Q: What does HSE06 give for a (100)-oriented PoGa2Se4 surface [I4/m] (film 7.5 angstroms in thickness)?
A: The theoretical energy band gap is 2.2 eV.

Q: What does HSE06 give for ordered Mg0.25Hg0.25Cd0.5S [Pmn2_1]?
A: The theoretical energy band gap is 2.3 eV.

Task: estimate the PBEsol result for a (110) slab of Y5Au4Al intermetallic [P4/mmm] (film 10.1 angstroms in thickness).
Answer: theoretical energy band gap 0.0 eV

Task: estimate the HSE06 result for WTiSiGe3 [C2].
Answer: theoretical energy band gap 0.0 eV

Task: estimate the HISS result for a (100) slab of Au6Ag2Zn3 intermetallic [C2/m] (film 13.9 angstroms in thickness).
Answer: theoretical energy band gap 0.0 eV

Q: What does PBEsol+DMFT give for Cs2LiRuC6N6 [Fm-3m]?
A: The theoretical energy band gap is 0.0 eV.

Q: What does HSE06+D3 give for a sheet of LuH2Br [R-3m] (1 layer)?
A: The theoretical energy band gap is 2.5 eV.

Q: What does HSE06 give for InSb3Te6 [P2_1/m]?
A: The theoretical energy band gap is 0.3 eV.

Q: What does HSE03+SOC give for Ti4TaV3Mn2 intermetallic [Amm2] (uniaxial strain ε = +1% along [100])?
A: The theoretical energy band gap is 0.0 eV.

Q: What does HSE06 give for C17H16O4 [P1]?
A: The theoretical energy band gap is 4.0 eV.

Task: estimate the HSE06 result for MgCd2S2Se [I-4m2] ((001)-plane biaxial strain: +0.8%).
Answer: theoretical energy band gap 2.4 eV

Q: What does r2SCAN give for WP2 [Cmc21] (-1% biaxial strain in the (001) plane)?
A: The theoretical energy band gap is 0.0 eV.
As measured, unstrained WP2 (Cmc21) has a band gap of 0 eV (a metal, no gap).

Task: estimate the evGW0@r2SCAN result for GeS2 [I-42d].
Answer: theoretical energy band gap 4.4 eV
In experiments on GeS2 (amorphous, glass), the optical gap is 3.2 eV (approximate).

Task: estimate the HSE06 result for Na2ZnS2 [Ibam].
Answer: theoretical energy band gap 3.6 eV

Q: What does r2SCAN+D3(BJ) give for stibnite-type Bi2S3 (+2.4% [010]/[100] shear strain)?
A: The theoretical energy band gap is 1.6 eV.
Experiment gives unstrained Bi2S3 (Pnma) a band gap of 1.3 eV (direct).

Q: What does HSE06 give for Cs2ZnPo2 [Ibam]?
A: The theoretical energy band gap is 2.1 eV.

Task: estimate the HISS result for NaLi3B2F10 [C2/m] (+0.5% biaxial strain in the (001) plane).
Answer: theoretical energy band gap 10.8 eV

Q: What does HSE06 give for tin cadmium mercury telluride (Sn3Cd2HgTe6) [P3m1]?
A: The theoretical energy band gap is 0.7 eV.

Q: What does r2SCAN+U+rVV10 give for rubidium calcium manganese iodide (Rb2CaMnI6) [R-3]?
A: The theoretical energy band gap is 3.6 eV.

Task: estimate the HSE06 result for gold gallium sulfide (AuGa4S7) [Pmn2_1].
Answer: theoretical energy band gap 0.6 eV

Task: estimate the HSE06 result for (NH4)2C4N12 [C2/m].
Answer: theoretical energy band gap 3.2 eV

Q: What does HSE06 give for SmHoO2Se [P2_1/m] (remark: 4f levels left out)?
A: The theoretical energy band gap is 3.6 eV.

Q: What does r2SCAN give for titanium tungsten germanide (TiW5Ge2) [P-4m2] (under 12 GPa pressure)?
A: The theoretical energy band gap is 0.0 eV.

Q: What does HSE06 give for lanthanum iron cobalt carbide (LaFe2CoC) [P4/mmm] (remark: doubtful: the cell isn't fully relaxed)?
A: The theoretical energy band gap is 0.0 eV.